DFT results

| Formula | Space group | Method | Average volume per atom [Å^3/atom] | expt. |
|---|---|---|---|---|
| Na1 O2 Tl1 | R3̄m, No. 166 | DFT (LDA) | 12.8 | - |
| H4 N2 O2 S1 | Fdd2, No. 43 | DFT-PBE | 12.9 | - |
| MnP-type ZrTe | Pnma | DFT-PBE | 24.7 | volume = 24.20 Å³/atom (293 K, diffraction) |
| Br6 Ca2 In1 Rb1 | Pmn2₁, No. 31 | r²SCAN+rVV10 | 33.3 | - |
| Nb1 Si4 W1 | P4/mmm, No. 123 | PET-OMAD-S (machine-learned potential) | 13.9 | - |
| As1 Ni3 | Pm3̄m, No. 221 | DFT-PBE | 11.6 | - |
| Ag1 F4 Mg1 | P2/m, No. 10 | DFT-r2SCAN | 13.1 | - |
| NaI | Fm-3m | DFT-PBE | 34.9 | volume = 33.90 Å³/atom (diffraction) |